formula, symmetry, case, method, remark, result, lab value
Ni2HgO3, R-3m, temperature: 300, "Boltzmann equation in PET-OMat, on a structure that the potential relaxed and DFT didn't", -, "average lattice thermal conductivity at room temperature from the Boltzmann transport equation with a machine-learned potential 13.16 W/(m K); κL along the highest-κL direction (BTE, MLIP, 300 K) 15.60 W/(m K); smallest principal value of the MLIP-based BTE lattice thermal conductivity tensor at room temperature 11.94 W/(m K); ratio of maximum to minimum directional lattice thermal conductivity at room temperature from the Boltzmann transport equation with a machine learning interatomic potential 1.31; MLIP-BTE average κ_lat at room temperature with no isotope scattering 13.44 W/(m K); average phonon linewidth-to-frequency ratio at room temperature from the Boltzmann transport equation with a machine-learned interatomic potential 1.96 %", -
In6Se7, P21/m, temperature: 300, "Boltzmann equation in PET-MAD, on a structure that the potential relaxed and DFT didn't", -, "average lattice thermal conductivity at room temperature from the Boltzmann transport equation with a machine-learned potential 0.60 W/(m K); κL along the highest-κL direction (BTE, MLIP, 300 K) 0.91 W/(m K); smallest principal value of the MLIP-based BTE lattice thermal conductivity tensor at room temperature 0.40 W/(m K); ratio of maximum to minimum directional lattice thermal conductivity at room temperature from the Boltzmann transport equation with a machine learning interatomic potential 2.30; MLIP-BTE average κ_lat at room temperature with no isotope scattering 0.60 W/(m K); average phonon linewidth-to-frequency ratio at room temperature from the Boltzmann transport equation with a machine-learned interatomic potential 5.96 %", -
RhVO4 (rhodium vanadate), Cmcm, "temperature: 300, grain: 50", "Boltzmann equation in PET-MAD, on a structure that the potential relaxed and DFT didn't", -, "average lattice thermal conductivity at room temperature from the Boltzmann transport equation with a machine-learned potential 26.77 W/(m K); κL along the highest-κL direction (BTE, MLIP, 300 K) 33.56 W/(m K); smallest principal value of the MLIP-based BTE lattice thermal conductivity tensor at room temperature 22.46 W/(m K); ratio of maximum to minimum directional lattice thermal conductivity at room temperature from the Boltzmann transport equation with a machine learning interatomic potential 1.49; MLIP-BTE average κ_lat at room temperature with no isotope scattering 26.80 W/(m K); average phonon linewidth-to-frequency ratio at room temperature from the Boltzmann transport equation with a machine-learned interatomic potential 0.85 %", -
CsRbHfMoN4, P213, temperature: 300, "Boltzmann equation in PET-MAD, on a structure that the potential relaxed and DFT didn't", -, "average lattice thermal conductivity at room temperature from the Boltzmann transport equation with a machine-learned potential 0.90 W/(m K); κL along the highest-κL direction (BTE, MLIP, 300 K) 0.90 W/(m K); smallest principal value of the MLIP-based BTE lattice thermal conductivity tensor at room temperature 0.90 W/(m K); ratio of maximum to minimum directional lattice thermal conductivity at room temperature from the Boltzmann transport equation with a machine learning interatomic potential 1.00; MLIP-BTE average κ_lat at room temperature with no isotope scattering 0.90 W/(m K); average phonon linewidth-to-frequency ratio at room temperature from the Boltzmann transport equation with a machine-learned interatomic potential 7.22 %", -
SrV4O9, P4/n, temperature: 300, "Boltzmann equation in PET-OMat, on a structure that the potential relaxed and DFT didn't", without scattering by spins, "average lattice thermal conductivity at room temperature from the Boltzmann transport equation with a machine-learned potential 4.65 W/(m K); κL along the highest-κL direction (BTE, MLIP, 300 K) 5.61 W/(m K); smallest principal value of the MLIP-based BTE lattice thermal conductivity tensor at room temperature 2.73 W/(m K); ratio of maximum to minimum directional lattice thermal conductivity at room temperature from the Boltzmann transport equation with a machine learning interatomic potential 2.05; MLIP-BTE average κ_lat at room temperature with no isotope scattering 4.66 W/(m K); lattice contribution to the a-axis thermal conductivity at room temperature (MLFF + BTE) 5.61 W/(m K)", -
cubic perovskite barium tin oxide, -, temperature: 300, "Boltzmann equation in PET-MAD, on a structure that the potential relaxed and DFT didn't", -, "average lattice thermal conductivity at room temperature from the Boltzmann transport equation with a machine-learned potential 8.90 W/(m K); κL along the highest-κL direction (BTE, MLIP, 300 K) 8.90 W/(m K); smallest principal value of the MLIP-based BTE lattice thermal conductivity tensor at room temperature 8.90 W/(m K); ratio of maximum to minimum directional lattice thermal conductivity at room temperature from the Boltzmann transport equation with a machine learning interatomic potential 1.00; MLIP-BTE average κ_lat at room temperature with no isotope scattering 9.00 W/(m K); average phonon linewidth-to-frequency ratio at room temperature from the Boltzmann transport equation with a machine-learned interatomic potential 2.12 %", "thermal conductivity 13.2 W/(m K) (single crystal, 300 K, 3-omega)"
MoY3O6, R-3, temperature: 300, "Boltzmann equation in PET-OMat, on a structure that the potential relaxed and DFT didn't", without scattering by spins, "average lattice thermal conductivity at room temperature from the Boltzmann transport equation with a machine-learned potential 12.92 W/(m K); κL along the highest-κL direction (BTE, MLIP, 300 K) 13.41 W/(m K); smallest principal value of the MLIP-based BTE lattice thermal conductivity tensor at room temperature 11.92 W/(m K); ratio of maximum to minimum directional lattice thermal conductivity at room temperature from the Boltzmann transport equation with a machine learning interatomic potential 1.13; MLIP-BTE average κ_lat at room temperature with no isotope scattering 12.99 W/(m K); lattice contribution to the a-axis thermal conductivity at room temperature (MLFF + BTE) 13.41 W/(m K)", -
Ta2MgLiO4F, P-6c2, temperature: 300, "Boltzmann equation in PET-MAD, on a structure that the potential relaxed and DFT didn't", -, "average lattice thermal conductivity at room temperature from the Boltzmann transport equation with a machine-learned potential 13.88 W/(m K); κL along the highest-κL direction (BTE, MLIP, 300 K) 18.79 W/(m K); smallest principal value of the MLIP-based BTE lattice thermal conductivity tensor at room temperature 4.04 W/(m K); ratio of maximum to minimum directional lattice thermal conductivity at room temperature from the Boltzmann transport equation with a machine learning interatomic potential 4.65; MLIP-BTE average κ_lat at room temperature with no isotope scattering 14.00 W/(m K); average phonon linewidth-to-frequency ratio at room temperature from the Boltzmann transport equation with a machine-learned interatomic potential 1.57 %", -
calcite-type gallium borate, R-3c, "temperature: 300, grain: 20", "Boltzmann equation in PET-MAD, on a structure that the potential relaxed and DFT didn't", -, "average lattice thermal conductivity at room temperature from the Boltzmann transport equation with a machine-learned potential 15.33 W/(m K); κL along the highest-κL direction (BTE, MLIP, 300 K) 16.15 W/(m K); smallest principal value of the MLIP-based BTE lattice thermal conductivity tensor at room temperature 14.92 W/(m K); ratio of maximum to minimum directional lattice thermal conductivity at room temperature from the Boltzmann transport equation with a machine learning interatomic potential 1.08; MLIP-BTE average κ_lat at room temperature with no isotope scattering 15.63 W/(m K); average phonon linewidth-to-frequency ratio at room temperature from the Boltzmann transport equation with a machine-learned interatomic potential 1.17 %", -
Mg3MnO4, Pm-3m, "temperature: 300, grain: 20", "Boltzmann equation in PET-OMat, on a structure that the potential relaxed and DFT didn't", without scattering by spins, "average lattice thermal conductivity at room temperature from the Boltzmann transport equation with a machine-learned potential 17.22 W/(m K); κL along the highest-κL direction (BTE, MLIP, 300 K) 17.22 W/(m K); smallest principal value of the MLIP-based BTE lattice thermal conductivity tensor at room temperature 17.22 W/(m K); ratio of maximum to minimum directional lattice thermal conductivity at room temperature from the Boltzmann transport equation with a machine learning interatomic potential 1.00; MLIP-BTE average κ_lat at room temperature with no isotope scattering 17.56 W/(m K); lattice contribution to the a-axis thermal conductivity at room temperature (MLFF + BTE) 17.22 W/(m K)", -
CdMgSi, F-43m, temperature: 300, "Boltzmann equation in PET-MAD, on a structure that the potential relaxed and DFT didn't", -, "average lattice thermal conductivity at room temperature from the Boltzmann transport equation with a machine-learned potential 4.75 W/(m K); κL along the highest-κL direction (BTE, MLIP, 300 K) 4.75 W/(m K); smallest principal value of the MLIP-based BTE lattice thermal conductivity tensor at room temperature 4.75 W/(m K); ratio of maximum to minimum directional lattice thermal conductivity at room temperature from the Boltzmann transport equation with a machine learning interatomic potential 1.00; MLIP-BTE average κ_lat at room temperature with no isotope scattering 4.82 W/(m K); average phonon linewidth-to-frequency ratio at room temperature from the Boltzmann transport equation with a machine-learned interatomic potential 2.71 %", -